{"formula": "Mn3Ni3Sn2", "sg": "R3m", "xc": "r2SCAN meta-GGA", "bulk modulus [GPa]": 127}
{"formula": "Zr2AuAl3", "sg": "R-3m", "xc": "HSE06 hybrid DFT", "bulk modulus [GPa]": 133}
{"formula": "La6Si2AsTe3", "sg": "C2/m", "xc": "r2SCAN+rVV10", "bulk modulus [GPa]": 61}
{"formula": "Cu2Co2O3", "sg": "Amm2", "xc": "r2SCAN+U", "bulk modulus [GPa]": 120}
{"formula": "C16H14Cl2N2O2", "sg": "P-1", "xc": "r2SCAN+rVV10", "bulk modulus [GPa]": 15}
{"formula": "ZnGaPS", "sg": "R3m", "xc": "r2SCAN+rVV10", "bulk modulus [GPa]": 85}
{"formula": "C10H8N2O2Te", "sg": "P-1", "xc": "rVV10", "bulk modulus [GPa]": 15}
{"formula": "Al2Se5", "sg": "C2/m", "xc": "r2SCAN+rVV10", "bulk modulus [GPa]": 23}
{"formula": "Zn2AlAsO6", "sg": "C2/c", "xc": "r2SCAN meta-GGA", "bulk modulus [GPa]": 181}
{"formula": "CsK2I3", "sg": "P-3m1", "xc": "N12", "bulk modulus [GPa]": 10}
{"formula": "ordered FrBr0.75I0.25", "sg": "Cmmm", "xc": "DFT (PBEsol)", "bulk modulus [GPa]": 12}
{"formula": "MnP3", "sg": "Pnma", "xc": "r2SCAN meta-GGA", "bulk modulus [GPa]": 110}
{"formula": "Ca8ZnSn2", "sg": "C2/m", "xc": "r2SCAN meta-GGA", "bulk modulus [GPa]": 26}
{"formula": "ordered CaAs1.75P0.25", "sg": "Cm", "xc": "DFT (PBEsol)", "bulk modulus [GPa]": 51}
{"formula": "Sc7B8O3", "sg": "P-6m2", "xc": "r2SCAN meta-GGA", "bulk modulus [GPa]": 191}
{"formula": "Pd5Pt", "sg": "C2/m", "xc": "r2SCAN meta-GGA", "bulk modulus [GPa]": 197}
{"formula": "La3Ge2Si2", "sg": "C2/m", "xc": "r2SCAN meta-GGA", "bulk modulus [GPa]": 71}
{"formula": "LaMgCu4", "sg": "F-43m", "xc": "r2SCAN meta-GGA", "bulk modulus [GPa]": 88}
{"formula": "MnPd2Pt9", "sg": "P4/mmm", "xc": "r2SCAN meta-GGA", "bulk modulus [GPa]": 241}
{"formula": "SrCaFe(PO4)2", "sg": "P-1", "xc": "r2SCAN+U", "bulk modulus [GPa]": 83}
{"formula": "CeDyS3", "sg": "Pnma", "xc": "r2SCAN meta-GGA", "bulk modulus [GPa]": 78}
{"formula": "Sr2Mn(PO4)(P2O7)", "sg": "P21/c", "xc": "r2SCAN+U", "bulk modulus [GPa]": 68}
{"formula": "PbGe2Te3", "sg": "P21/m", "xc": "PET-OMat-S (machine-learned potential)", "bulk modulus [GPa]": 19}
{"formula": "NaSn2(PO4)3", "sg": "R-3c", "xc": "r2SCAN meta-GGA", "bulk modulus [GPa]": 117}
{"formula": "MgZn2In2O6", "sg": "R3m", "xc": "MACE-MPA-0 (machine-learned potential)", "bulk modulus [GPa]": 123}
{"formula": "Ca2AlGaO5", "sg": "Cm", "xc": "DFT (PBEsol)", "bulk modulus [GPa]": 136}
{"formula": "Sr10As4O3", "sg": "I4/mmm", "xc": "r2SCAN+rVV10", "bulk modulus [GPa]": 49}
{"formula": "NaLi3(NH2)4", "sg": "I-4", "xc": "r2SCAN meta-GGA", "bulk modulus [GPa]": 23}
{"formula": "Ti2BiSb3", "sg": "Fmm2", "xc": "PET-OMAD-S (machine-learned potential)", "bulk modulus [GPa]": 92}
{"formula": "TiOCl", "sg": "Pmmn", "xc": "r2SCAN+rVV10", "bulk modulus [GPa]": 42, "observed": "bulk modulus = 31 GPa (orthorhombic layered oxyhalide, ambient-pressure phase, 300 K, synchrotron x-ray powder diffraction)"}
{"formula": "Hf3NiPd2GaAl2", "sg": "Amm2", "xc": "r2SCAN meta-GGA", "bulk modulus [GPa]": 157}
{"formula": "spinel Ti2SiN4", "xc": "r2SCAN meta-GGA", "bulk modulus [GPa]": 275}